Simulation summary

r2SCAN + SOC gives CoPd3 (space group R-3m) a magnetocrystalline anisotropy constant of 3.00 MJ/m³, a μ₀H_K of 12 T, a dimensionless magnetic hardness (κ) of 3.13, a theoretical maximum energy product of 76 kJ/m³ and a spin magnetisation of 0.62 T. Measurements on Co0.25Pd0.75 (alloy, Fm-3m) find a magnetic anisotropy constant of 0.07 MJ/m³ (perpendicular film anisotropy Ku = MsHk/2, 50 nm sputtered film on MgO seed, nominal composition, approximate). Measurements on CoPd3 (alloy, Fm-3m) find a saturation moment per atom of 0.85 μB (magnetic induction). r2SCAN+rVV10 predicts that Ra2PI (space group R-3m) has an average QTAIM charge of Ra of 1.39 e, an average QTAIM charge of P of -1.95 e and an average QTAIM charge of I of -0.83 e. r2SCAN gives Fe3O4 (ferroferric oxide) (space group Fd-3m) (at p = 5 GPa) (remark: doubtful) a minimum optical phonon frequency ω_min at the Γ point (imaginary modes negative) of 134.6 cm^-1. r2SCAN gives NbO-type molybdenum mononitride a molybdenum 4d occupation number per atom of 4.4, a DOS-weighted average of E − E_F over occupied Mo 4d states of -3.46 eV, a nitrogen 2p occupation number per atom of 4.0 and a DOS-weighted average of E − E_F over occupied N 2p states of -4.47 eV. r2SCAN predicts that SrMnRhO6 (space group P312) (300 K) has a median velocity of phonons carrying heat along the best-conducting direction of 2.2 km s⁻¹ and a median lifetime of heat-carrying phonons along the direction of highest thermal conductivity of 6.2 ps. r2SCAN shifted to the HSE06 gap predicts that CuNb13O33 (space group C2/m) has a refractive index for 589 nm light polarised at an angle of 4° to the a-axis of 2.24, a refractive index along the b axis at 589 nm of 2.26 and a refractive index approximately perpendicular to (001) at a wavelength of 589 nm of 2.39. HSE06 gives ZnBeGe2N4 (space group I-4) a computed smallest direct gap of 3.77 eV. LDA predicts that Co2HfSi2 (space group I4/mmm) (uniaxially strained by +3% along [110]) has an electronic density of states near the Fermi level (within about 0.2 eV) of 0.612 states/eV per atom. r2SCAN predicts that BaTiO3 (BTO) (space group C2/c) has a hole eff. mass (13° from c) of 6.8 m_e, a hole effective mass at 13 degrees from the direction perpendicular to the bc plane of 12 m_e and a hole eff. mass (b direction) of 26 m_e. r2SCAN predicts that ScZr2Cu (space group P4mm) has a partial DOS of Sc 3d states at E_F per eV and Sc atom of 0.84, a partial DOS of Zr 4d states at E_F per eV and Zr atom of 0.75 and a partial DOS of Cu 3d states at E_F per eV and Cu atom of 0.089. r2SCAN predicts that SrCa2Au3 (space group Cmmm) has an average QTAIM charge of Sr of 1.34 e, an average QTAIM charge of Ca of 1.39 e and an average QTAIM charge of Au of -1.38 e. r2SCAN predicts that PuMgBe2H8 (space group P-3) has an average QTAIM charge of Pu of 1.53 e, an average QTAIM charge of Mg of 1.69 e, an average QTAIM charge of Be of 1.62 e and an average QTAIM charge of H of -0.81 e. r2SCAN gives LiScO2 (lithium scandate) (space group I41/amd) an average QTAIM atomic volume of Li of 3.1 Å³, an average QTAIM atomic volume of Sc of 8.1 Å³ and an average QTAIM atomic volume of O of 14.6 Å³. HSE06 gives the V(O)–S(O) complex in wurtzite zinc oxide (space group P63mc) a binding energy E_b (S(O)^{0} + V(O)^{2+} -> (S(O)–V(O))^{2+}, positive = bound) of 0.13 eV and a binding energy E_b (S(O)^{0} + V(O)^{0} -> (S(O)–V(O))^{0}, positive = bound) of 0.10 eV. r2SCAN+rVV10 predicts that Eu4Sb2O (space group I4/mmm) has a Re ε_r at 633 nm wavelength of 7.5 and an ε_2 at 633 nm of 4.8. mBEEF predicts that BaAu2InS4 (space group I222) (remark: doubtful: it includes the strain energy of another functional's geometry) has an enthalpy of formation of -0.8 eV per atom. r2SCAN gives SrNiGe2 (space group Cmcm) a Re ε_r at 633 nm wavelength of -1.6 and an ε_2 at 633 nm of 11. r2SCAN gives K2Sc6Se6S3 (space group P2/m) a theoretical density of 3.90 g/cm³, a decomposition energy ΔE_d (compound minus competing phases) of 32 meV per atom, an atomization energy per atom of 4.91 eV per atom and a total density of states (TDOS) at E_F of 0.21 per eV per atom. r2SCAN+rVV10 predicts that La8IrPt3Te4 (space group R-3m) has a lightness in the CIE L*a*b* color space of 59, a CIELAB a* of -3, a CIE 1976 b* coordinate of -14 and a C* value in CIELAB color space of 14. r2SCAN predicts that Ag2ZnGa (space group Imm2) has an absorption cross section per particle volume (C_abs/V) for a small sphere immersed in water, 400 to 700 nm of 11 μm²/μm³ and an absorption cross section per particle volume (C_abs/V) for a small sphere immersed in water, 700 to 1350 nm of 3.2 μm²/μm³. r2SCAN+rVV10 gives C6H18F4O2P2Si (space group P21/c) a computed smallest direct gap of 6.94 eV. r2SCAN+rVV10 predicts that B3N3I2 (space group Pc) has a theoretical density of 4.01 g/cm³ and an atomization energy per atom of 5.55 eV per atom. r2SCAN gives AlCrS3 (space group Pnma) (600 K) a frequency ω at which the normalized cumulative κ_L of 100 nm grains reaches 50% of 96 cm^-1 and a frequency ω at which the normalized cumulative κ_L of 100 nm grains reaches 90% of 181 cm^-1. r2SCAN+rVV10 gives K4Sr2SiP4 (space group Cc) a first-neighbor distance r(Si–P) of 2.28 Å, a first-neighbor distance r(Sr–P) of 3.06 Å and a first-neighbor distance r(K–P) of 3.14 Å. r2SCAN gives CoPd2Au (space group R-3m) a magnetisation μ_0M of 0.51 T and a spin polarisation at the Fermi level of -67 %. PBEsol predicts that V2H (divanadium hydride) (space group C222) has an elastic shear modulus of 45 GPa and a Young's modulus of elasticity of 126 GPa. r2SCAN with HSE06 band edges predicts that Al on Zn's site in Sr2ZnN2 (space group I4/mmm) (in the growth that favours it most) has a defect formation energy ΔH_D,q (q = +1, E_F = E_V) of 0.50 eV, a defect formation energy ΔH_D,q (q = 0, E_F = E_V) of 1.55 eV and a defect formation energy ΔH_D,q (q = -1, E_F = E_V) of 3.27 eV. HSE06 predicts that Zn2Sn2Sb3P (space group C2) has a computed smallest direct gap of 0.56 eV. HSE06 gives B on Si's site next to B on Si's site in beta-Si3N4 (space group P63/m) (remark: the host may rearrange around B_Si–B_Si(+1)) a binding energy E_b (B(Si)^{0} + B(Si)^{0} + h⁺ -> (B(Si)–B(Si))^{+}, positive = bound) of 1.68 eV. OFR2 predicts that CsCl-type CoSi (space group Pm-3m) (+1% uniaxial strain along [111], other dimensions held) has a net spin moment of 0.4 μB/atom. r2SCAN gives crystalline HfZrN2/a-HfO2, interfacial oxygen 2 nm⁻² (remark: a learned potential made the glass) a metal work function after separation from the dielectric of 4.510 eV and a W_sep (unrelaxed) of 4.008 J/m2. HSE06 gives K2SrZn2H8 (space group R-3m) a computed smallest direct gap of 5.16 eV and a computed band gap with SOC of 4.94 eV.